First-principles data

compound	space group	case	theory	remark	result	experimental value
ordered Ga0.5Al0.5N	Pmn2_1, No. 31	-	r²SCAN+rVV10	-	net magnetization 0.0 μB/atom	-
Hf2Cu4ZnAl	P-3m1	-	DFT-r2SCAN	-	electric field gradient Vzz at Hf -9.82 ×10²¹ V/m²; (Vxx − Vyy)/Vzz at the Hf site 0.00; size of the Hf NMR quadrupolar coupling CQ 800 MHz; maximum hafnium nuclear quadrupole resonance (NQR) frequency 171 MHz; electric field gradient Vzz at Zn 9.92 ×10²¹ V/m²; (Vxx − Vyy)/Vzz at the Zn site 0.00	-
HfNbB3	Cmcm, No. 63	-	DFT-r2SCAN	-	imaginary part of the interband dielectric function at 0.5 eV 52; imaginary part of the interband dielectric function at 0.75 eV 41; imaginary part of the interband dielectric function at 1 eV 32; imaginary part of the interband dielectric function at 1.25 eV 28; imaginary part of the interband dielectric function at 1.5 eV 25; imaginary part of the interband dielectric function at 2 eV 21	-
Bi3S3O2	I4/mmm, No. 139	+2.4% (001) biaxial strain	rVV10	-	energy relative to the unstrained structure 12.84 meV/atom; mean biaxial stress (tension positive) 3.840 GPa	-
InGa3Sb3As	Pmn21	-	r²SCAN+rVV10	-	signed distance to the hull of all other phases (positive above) 36 meV/atom	-
PbGa2Cl2F6	P-3m1	-	r²SCAN+rVV10	-	E above hull 147 meV/atom; cohesion energy 3.95 eV atom⁻¹; D_calc 3.98 g/cm^3; DFT+SOC formation energy -2.356 eV atom⁻¹	-
CrFeIr6	P-6m2	-	DFT-r2SCAN	-	⟨V_Bader⟩(Cr) 8.7 Å3; ⟨V_Bader⟩(Fe) 8.9 Å3; ⟨V_Bader⟩(Ir) 15.4 Å3	-
Im-3m Cr(110) on F-43m CdS(110)	-	-	r²SCAN+rVV10 with HSE06 band edges	this method failed a lab check: a barrier's change between two metals on one substrate	n-type barrier height -0.26 eV; p-type barrier height 2.37 eV	-
N2S3O2	C2/c	-	r²SCAN+D3(BJ)	-	a-axis length 16.29 Å; lattice parameter b 4.481 Å; c-axis length 6.405 Å; D_calc 2.238 g/cm^3; ⟨dNN⟩ 1.510 Å; conventional unit-cell parameter β 97.36 degrees	a = 16.329, b = 4.518 Å (X-ray structure determination, on the paper's own axes)
TlMoO2(PO4)	Fddd, No. 70	(010) slab, terminated by 2 O, with 4 O beneath, from the bulk band edges	DFT-r2SCAN	-	surface ionisation energy 6.9 eV	-
ScGaO3	Pnma, No. 62	-	DFT-r2SCAN	-	effective mass of electrons along the crystallographic c axis 1.7 m0; electron effective mass along a 2.0 m0; electron effective mass along the b axis 2.6 m0	-
Pb2TiO(SeO3)2ClF	P2_1, No. 4	-	DFT-r2SCAN	-	elastic constant C46 10.4 GPa	-